CoC$_4$N$_2$H$_4$Cl$_2$ (space group Cmmm, No. 65) was studied in r²SCAN, where its inverse absorption coefficient α⁻¹ at 30.4 nm from time-dependent density functional theory equals 39.1 nm, its inverse absorption coefficient α⁻¹ at 58.4 nm from time-dependent density functional theory equals 9.8 nm, its reflectance at a wavelength of 30.4 nm from time-dependent density functional theory equals 0.62 % and its reflectance at a wavelength of 58.4 nm from time-dependent density functional theory equals 9.02 %.
GeTe (germanium monotelluride) (space group R-3m, No. 166) was studied in r2SCAN+rVV10, where its incompressibility equals 28 GPa. In experiments on GeTe (R3m), the bulk modulus is 36.7 GPa (resonant ultrasound spectroscopy at room temperature).
Within r²SCAN, perovskite holmium orthochromite is found to have a ρ of 8.17 g/cm³ and an energy relative to the most stable decomposition products of -60 meV atom⁻¹.
C$_{11}$H$_{10}$N$_2$O$_2$ (space group P2$_1$, No. 4) was studied in r2SCAN+rVV10 shifted to the HSE06 gap, where its photon energy at which the direct absorption coefficient reaches 1 μm⁻¹ equals 4.42 eV, its calculated offset of the absorption onset above the band gap equals 0.04 eV, its photon energy at which the direct absorption coefficient reaches 10 μm⁻¹ equals 4.58 eV, its direct contribution to the absorption coefficient at 589 nm equals 0.00 per μm and its ideal solar cell efficiency for a 0.5 μm thick absorber with direct absorption only equals 0.0 %.
SrCu$_2$SiS$_4$ (space group P-42c, No. 112) was studied in GW (G₀W₀@r2SCAN), where its calculated band gap equals 1.60 eV. In experiments on SrCu2SiS4 (trigonal), the band gap is 3.4 eV.
Within r²SCAN, K4OsO4 (space group C2/m) is found to have a net magnetic moment μ of 0.00 μ_B/atom.
Within r²SCAN, Ho2NiSn6 (space group Cmmm) is found to have a maximum phonon energy of 25 meV.
Within r²SCAN, Re$_7$Mn$_2$Cu (space group P-6m2, No. 187) is found to have a maximum local moment m$_{max}$ of 3.70 Bohr magnetons, a spontaneous magnetization of 0.00 T, an unsigned degree of spin polarisation at E$_F$ of 0.00 % and a lowest energy among non-FM spin configurations, referenced to FM of -131 meV per magnetic atom.
Within AMSET without the carriers' screening of phonons (r2SCAN's bands fitted to HSE06's, with spin-orbit coupling), Ca$_3$SnF$_2$ (space group Pnma, No. 62) (temperature: 600, bands: hse06, carriers: holes, doping: 19) is found to have a Seebeck coefficient calculated with AMSET at 600 K and a hole concentration of 10¹⁹ cm⁻³ of 479 uV/K, an AMSET power factor S²σ at optimal hole doping at 600 K of 2.9 μW/(cm K²), a p-type PF_max (AMSET, best axis, 600 K) of 6.4 μW/(cm K²), a ratio of the maximum p-type power factor along the best axis to the worst-axis power factor at the same carrier concentration (AMSET, 600 K) of 13.7 and a figure of merit zT at 600 K and optimal hole doping, using an assumed value of κ$_l$ of 0.16.
YAgMgTe$_3$ (space group P2$_1$/m, No. 11) was studied in r2SCAN + spin-orbit coupling (remark: The undoped crystal's own electrons and holes change the coefficient by 10 μV/K or more up to 10¹⁸ per cm³ at 600 K and up to 10¹⁹ at 900 K, and the second set's often at heavier doping and lower temperature too. Those values, of which some even have their sign reversed, hang on the gap, and on giving electrons and holes the same relaxation time. r2SCAN usually makes a gap too narrow. HSE06 gives these bands a gap of 0.89 eV), where its intrinsic Seebeck coefficient at 600 K with DOS scattering equals -297 uV/K and its intrinsic Seebeck coefficient at 900 K with DOS scattering equals -296 uV/K.
Within r2SCAN+rVV10, Cs$_2$MgTiTe$_4$ (space group Fddd, No. 70) is found to have an E above hull of 20 meV atom⁻¹, a cohesion energy of 3.41 eV atom⁻¹, a ρ of 4.27 g/cm³ and a formation energy with SOC of -1.114 eV atom⁻¹.
Within r²SCAN, D022 VNi$_3$ (T = 600 K) is found to have a median phonon MFP for thermal transport of 8.2 nm, a median heat-carrier speed of 2.7 km s⁻¹ and a τ$_{median}$ of heat-conducting phonons of 3.4 ps.
Mn$_4$VS$_5$ (space group I4/m, No. 87) was studied in r2SCAN+rVV10, where its formation energy per atom equals -1.12 eV atom⁻¹.
Within optB88-vdW, Sr$_5$Se$_4$Te (space group Immm, No. 71) (uniaxial strain ε = +1.2% along [001]) is found to have a calculated direct band gap of 2.403 eV.
TbPO4 (space group P21/c) was studied in r²SCAN, where its EFG tensor eigenvalue V$_{zz}$ for P equals -1.07 ×10²¹ V/m² and its (V$_{xx}$ − V$_{yy}$)/V$_{zz}$ at the P site equals 0.43.
Within r2SCAN+U and HSE06, FeInTeO6 (space group P42nm) is found to have an elastic stiffness C11 of 247 GPa, an elastic stiffness C12 of 164 GPa, an elastic stiffness C13 of 137 GPa, an elastic stiffness C33 of 397 GPa, an elastic stiffness C44 of 83.6 GPa and an elastic stiffness C66 of 170 GPa.